Computed values

With PET-MAD-S 1.6 (machine-learned potential), we obtain for silver thiophosphate [P-43m, No. 215] (+0.5% biaxial strain parallel to (111)) a lowest optical-branch frequency at the BZ center (negative for an imaginary mode) of 26.61 1/cm.
With DFT (r2SCAN), we obtain for AuC3Sc4 [P63/mmc, No. 194] a width of the energy range where the principal components of Re ε differ in sign of 0.00 eV and a mean imaginary part of the interband dielectric function from 800 to 2500 nm of 21.
With DFT-PBEsol, we obtain for C3Mo2Ti2 [C2/m, No. 12] (+2.25% biaxial strain parallel to (001)) an average DOS within approximately ±0.2 eV of the Fermi level of 0.401 states/eV per atom, a strain energy of 16.88 meV per atom and an average in-plane normal stress (+ tensile, − compressive) of 10.25 GPa.
Calculations on melt-quenched amorphous IZO (Zn:In = 63:37) with r²SCAN+rVV10 (remark: a learned potential made the glass) yield a minimum thermal conductivity κ_min at 300 K from the Cahill model of 0.90 W/(m·K), a high-temperature minimum thermal conductivity (Cahill model) of 1.0 W/(m·K), a speed of sound (longitudinal) of 5.06 km s⁻¹ and a shear-wave velocity VS of 2.44 km s⁻¹.
With DFT (r2SCAN), we obtain for indium [Immm, No. 71] a volume of 26.5 Å³/atom. In experiments on In (I4/mmm), the volume is 25.49 Å³/atom (diffraction).
Calculations on Ca2Cu2In [C2/c, No. 15] with DFT (r2SCAN) yield a L* (CIELAB colour) of 85, a CIELAB a* (+ red, − green) of -1, a CIELAB b* (+ yellow, − blue) of 4 and a chroma in the CIE L*a*b* colour space of 5.
Calculations on Er3GaS6 [Cmc21, No. 36] (at a temperature of 300 K) with DFT (r2SCAN) yield a phononic part of the thermal conductivity for heat flow along the crystallographic a axis of 3.5 W/(m·K), a lattice thermal conductivity along the b axis of 2.5 W/(m·K) and a c-axis lattice thermal conductivity of 3.7 W/(m·K).
Calculations on ZrRuPdGa [I-4m2] with DFT (r2SCAN) yield an electron occupation of the 4s subshell per gallium atom of 1.2, a gallium 4s band centre (filled states only, Fermi level at zero) of -7.13 eV, an electron occupation of the 4p subshell per gallium atom of 2.3 and a gallium 4p band centre (filled states only, Fermi level at zero) of -3.42 eV.
With r²SCAN+rVV10, we obtain for Cmcm YSi(010) on P-4m2 AlInAs2(100) [zincblende (110)] a minimum distance across the interface d_min of 2.72 Å and an interface dipole (ID) of -2.12 eV.
Calculations on the 237Np nuclear gamma resonance (NGR) spectrum of Br6CdKNp [P-31c, No. 163] with DFT (r2SCAN) yield a neptunium isomer shift referenced to NpAl2 of 29 mm/s.
With r²SCAN+D3(BJ), we obtain for ordered TiTa0.5Nb0.5Te [P4mm, No. 99] a volume of 20.9 Å³/atom.
With HSE06 + spin-orbit coupling, we obtain for the Al0.8125In0.1875Sb/Ga0.125Al0.875Sb interface, strained to InAs0.6875Sb0.3125 (001) a conduction band lineup (Ga0.125Al0.875Sb measured from Al0.8125In0.1875Sb) of -0.141 eV, a valence band lineup (Al0.8125In0.1875Sb measured from Ga0.125Al0.875Sb) of 0.00176 eV, a computed band gap of Al0.8125In0.1875Sb of 1.49 eV and a computed band gap of Ga0.125Al0.875Sb of 1.35 eV.
With r²SCAN+rVV10, we obtain for C21H12ClN3O [P-1, No. 2] a Cl quadrupolar coupling constant CQ (absolute value) of 68.2 MHz and a frequency of the uppermost Cl NQR line of 34.2 MHz.
Calculations on Mg4SnGeO8 [P3m1] with r²SCAN+D3(BJ)-ATM yield an electron effective mass of 0.40 m₀.
Calculations on NaTlTiO3 [C2/c] with DFT (r2SCAN) yield an E_above_hull of 19 meV per atom, a crystal binding energy relative to isolated atoms of 5.08 eV atom⁻¹, a crystallographic density Dx of 6.06 g/cm³ and an E_form (SOC) of -2.323 eV atom⁻¹.
Calculations on Cr3FeTa4 [Pmmm, No. 47] with DFT (r2SCAN) yield a R(450 nm) of 56 %, a R(550 nm) of 55 %, a R(633 nm) of 53 % and a R(650 nm) of 53 %.
With r²SCAN+rVV10, we obtain for C9H6Br3N [P-1, No. 2] a main component Vzz of the EFG tensor at N of -7.20 ×10²¹ V/m², an asymmetry parameter of the electric field gradient at N of 0.09, a N quadrupolar coupling constant CQ (absolute value) of 3.56 MHz and a frequency of the uppermost N NQR line of 2.75 MHz.
With DFT (r2SCAN), we obtain for CaPd4Cu2 [I4/mmm] a free-carrier plasma frequency of 4.01 eV, a r.m.s. Fermi speed of 5.56 ×10⁵ m/s, a product of resistivity and mean free path of 17.7 ×10⁻¹⁶ Ω m², a lowest plasma frequency ωp of 3.61 eV, a largest principal value of ωp of 4.71 eV and a figure of merit ρλ along the optimal transport axis of 12.8 ×10⁻¹⁶ Ω m².
With DFT (r2SCAN), we obtain for Al4CoFe3 [P4/mmm, No. 123] a C11 of 304 GPa, a C12 of 58.3 GPa, a C13 of 98.1 GPa, a C33 of 203 GPa, a C44 of 106 GPa and a C66 of 114 GPa.
With r²SCAN+rVV10, we obtain for amorphous Si0.76Ca0.24OxNy (N/(N+O) = 0.52) (remark: a learned potential made the glass) a minimum thermal conductivity κ_min at 300 K from the Cahill model of 1.3 W/(m·K), a high-temperature minimum thermal conductivity (Cahill model) of 1.7 W/(m·K), a speed of sound (longitudinal) of 7.46 km s⁻¹ and a shear-wave velocity VS of 4.26 km s⁻¹.
With DFT (r2SCAN), we obtain for Rb3Am(PO4)2 [P-3m1] an electron occupation of the 3p subshell per phosphorus atom of 1.1, a centre of gravity of the occupied P 3p states with respect to the top of the valence band of -6.30 eV, an electron occupation of the 2p subshell per oxygen atom of 5.0 and a centre of gravity of the occupied O 2p states with respect to the top of the valence band of -4.03 eV.
Calculations on AgAuTe4 [P2/c] with r²SCAN+rVV10 yield a volume of 28.4 Å³/atom. Experimentally, AgAuTe4 (P2/c) has a volume of 27.81 Å³/atom (diffraction).
Calculations on La6Sb5As [C2/m] with r²SCAN+rVV10 yield a main component Vzz of the EFG tensor at As of 0.12 ×10²¹ V/m², an asymmetry parameter of the electric field gradient at As of 0.39, an As quadrupolar coupling constant CQ (absolute value) of 0.886 MHz and a frequency of the uppermost As NQR line of 0.454 MHz.
With DFT (r2SCAN), we obtain for the (010) surface plane of topaz (Al2F2O4Si) (F termination above AlO, from the bulk band edges) a surface IP of 10.03 eV.
With r²SCAN+U, we obtain for BaFe6O11Zn [R-3m, No. 166] an E_above_hull of 10 meV per atom and a crystallographic density Dx of 5.43 g/cm³. When it is measured, the density is 5.4 g/cm³ (Y-type hexaferrite, X-ray density).
With DFT (r2SCAN), we obtain for Te2Tl3 [P-3m1, No. 164] a bulk modulus of 24 GPa.
With r²SCAN with HSE06 band edges, we obtain for a gallium self-interstitial in BaF5Ga [P212121, No. 19] (remark: further charges may be stable) a number of unpaired electrons in the +3 charge state of 0.00, a number of unpaired electrons in the +2 charge state of 1 and a number of unpaired electrons in the +1 charge state of 0.00.
Calculations on ordered CdSe0.2S0.8 [R3m, No. 160] with r²SCAN+rVV10 yield a Cd RMS displacement per axis at 298 K of 0.144 Å, a Se RMS displacement per axis at 298 K of 0.136 Å and a S RMS displacement per axis at 298 K of 0.126 Å.
With r²SCAN+rVV10, we obtain for BaHI(001)/ScAlO3(100) a work of separation (WoS) of 0.719 J m⁻², a minimum distance across the interface d_min of 2.81 Å and an interface dipole (ID) of 0.495 eV.
Calculations on ClCuH3N [I213, No. 199] with r²SCAN+rVV10 yield a main component Vzz of the EFG tensor at Cu of -11.1 ×10²¹ V/m², an asymmetry parameter of the electric field gradient at Cu of 0.00, a Cu quadrupolar coupling constant CQ (absolute value) of 58.9 MHz, a frequency of the uppermost Cu NQR line of 29.4 MHz, a main component Vzz of the EFG tensor at N of -4.42 ×10²¹ V/m² and an asymmetry parameter of the electric field gradient at N of 0.00.
Calculations on AlCo2Fe (001) [P4/mmm, No. 123] (Al termination above Co) with DFT (r2SCAN) yield an electron work function of 3.78 eV.
With DFT (r2SCAN), we obtain for Cu3Nb2O12Ti2 [C2/m, No. 12] a VB1–VB2 splitting in the spin channel of the VBM of 0.00 eV.